GGA-PBE gives a neutral scandium-on-indium antisite defect in InSc3N4 (I4/mmm) (32-atom simulation cell, with respect to the elemental phases) (remark: doubtful: it includes the strain energy of another functional's geometry) a defect formation energy of -4.9 eV.
r²SCAN predicts that BiSn5Ce2 (I4/mmm) has a V/N of 27 Å3/atom.
PET-OMat-S (machine-learned potential) gives Hg3Cd2ZnS3Te3 (Cm) a heat of formation of -0.3 eV/atom.
r²SCAN predicts that In2Ti3Li (P4/mmm) has a ρ_calc of 5.63 g cm⁻³, an atomization energy per atom of 3.58 eV/atom and a density of states at the Fermi level of 0.586 per eV per atom.
r²SCAN+rVV10 predicts that Rb2Cr3Mo3S6 (P-6) has a ρ_calc of 4.61 g cm⁻³, a formation energy ΔE_cp relative to the most competing phases of 111 meV per atom and an atomization energy per atom of 4.40 eV/atom.
r²SCAN+rVV10 gives CrS (P42/mmc) a ρ_calc of 3.51 g cm⁻³ and an atomization energy per atom of 4.18 eV/atom. Experiment gives CrS (phase not stated) a density of 4.09 g/cm³ and a cohesive energy of 824 kJ/mol (heats of formation).
r²SCAN predicts that lanthanum nickel manganite (Fm-3m) has a largest atomic magnetic moment of 2.63 Bohr magnetons, a magnetisation μ_0M of 0.51 T and an energetic preference for ferromagnetism over the lowest-lying alternative ordering of 54 meV per magnetic atom. Measurements on La2NiMnO6 (P21/c) find a saturation moment per atom of 0.42 μB (polycrystal, magnetization at 5 K). Measurements on La2NiMnO6 (double perovskite) find an ordered moment of 3 μB (ceramic, for Mn, neutron diffraction).
r²SCAN gives InLaSb2 (Cmcm) a ρ_calc of 6.53 g cm⁻³, a formation energy ΔE_cp relative to the most competing phases of 58 meV per atom, an atomization energy per atom of 3.69 eV/atom and a density of states at the Fermi level of 0.23 per eV per atom.
r²SCAN gives NiMo4SiB2 (I4/mcm) a ρ_calc of 8.57 g cm⁻³, an atomization energy per atom of 5.91 eV/atom and a density of states at the Fermi level of 0.67 per eV per atom.
r²SCAN+rVV10 predicts that NbSnSb (Fmmm) has a ρ_calc of 8.43 g cm⁻³, a formation energy ΔE_cp relative to the most competing phases of 7 meV per atom, an atomization energy per atom of 4.59 eV/atom and a density of states at the Fermi level of 0.30 per eV per atom.
PET-OMAD-S (machine-learned potential) predicts that InBPSb (P3m1) (remark: without LO-TO splitting) has a highest optical phonon frequency at Γ of 659 cm⁻¹.
r²SCAN, for the best-conducting or the mean polarisation gives CaPdSb (Pnma) a lowest plasmon energy for the most conductive or the average polarisation of 13.01 eV.